According to rVV10, In₂SrI₄ (space group C2/m, #12) (remark: without LO-TO splitting) has a highest-frequency Γ mode without LO–TO splitting of 129 1/cm.
According to MACE-MPA-0+D3(BJ) (machine-learned potential), AuCuK₂O₄ (space group Amm2, #38) (remark: without LO-TO splitting) has a highest-frequency Γ mode without LO–TO splitting of 614 1/cm.
According to PET-OMAD-S (machine-learned potential), Y₂Se₂Te (space group Immm, #71) (remark: without LO-TO splitting) has a highest-frequency Γ mode without LO–TO splitting of 195 1/cm.
According to DFT-PBEsol, 1T-VSe₂ (remark: without LO-TO splitting) has a highest-frequency Γ mode without LO–TO splitting of 362 1/cm.
At the GFN1-xTB (tight binding) level, MoTiW₂Se₈ (space group Pmm2, #25) (+2.25% [010]/[100] shear strain) (remark: doubtful: it relaxed to a cell whose proportions differ from the given one's by over 8%; without LO-TO splitting) shows a highest-frequency Γ mode without LO–TO splitting of 301 1/cm.
According to DFT-PBEsol, B2NP (space group Pmn21) (remark: without LO-TO splitting) has a highest-frequency Γ mode without LO–TO splitting of 996 1/cm.
At the DFT (LDA) level, SnNbS₂Se₂ (space group P-6m2, #187) (at 2 gigapascals) (remark: without LO-TO splitting) shows a highest-frequency Γ mode without LO–TO splitting of 371 1/cm.
At the DFT-r2SCAN level, PbCoIrMn (space group F-43m, #216) (at 12 gigapascals) (remark: without LO-TO splitting) shows a highest-frequency Γ mode without LO–TO splitting of 225 1/cm.
At the HSE12s level, Cu₃Ni₂Zn (space group P6/mmm, #191) (remark: without LO-TO splitting) shows a highest-frequency Γ mode without LO–TO splitting of 368 1/cm.
Experiment gives unstrained ZnS (F-43m) a highest zone-centre phonon of 277 cm⁻¹ (Raman scattering at room temperature). According to DFT-r2SCAN, 4H-ZnS (space group P63mc) (+1% uniaxial strain along [11-20]) (remark: without LO-TO splitting) has a highest-frequency Γ mode without LO–TO splitting of 339 1/cm.
At the DFT-PBEsol level, Ag₃YP (space group P4mm, #99) (remark: without LO-TO splitting) shows a highest-frequency Γ mode without LO–TO splitting of 307 1/cm.
At the DFT-PBEsol level, SnZr₂Mg (space group P4/mmm, #123) (remark: without LO-TO splitting) shows a highest-frequency Γ mode without LO–TO splitting of 269 1/cm.
At the DFT-PBEsol level, Ga₂In₂PAs₃ (space group R3m, #160) (+3% equibiaxial strain in (10-10), other strain components zero) (remark: without LO-TO splitting) shows a highest-frequency Γ mode without LO–TO splitting of 295 1/cm.
At the MACE-MPA-0 (machine-learned potential) level, Sn₂Mn₂Sc (space group I4/mmm, #139) (remark: not the ground state; without LO-TO splitting) shows a highest-frequency Γ mode without LO–TO splitting of 224 1/cm.
In the lab, unstrained GaCuO2 (rhombohedral delafossite, R-3m) shows a highest zone-centre phonon of 729 cm⁻¹ (Raman spectroscopy). At the DFT-HSE06 level, delafossite GaCuO₂ (space group R-3m, #166) (under biaxial strain of +0.5% in the (10-10) plane) (remark: without LO-TO splitting) shows a highest-frequency Γ mode without LO–TO splitting of 720 1/cm.
According to r2SCAN+D3(BJ), Sb₂S₂Se (space group R-3m, #166) (remark: without LO-TO splitting) has a highest-frequency Γ mode without LO–TO splitting of 284 1/cm.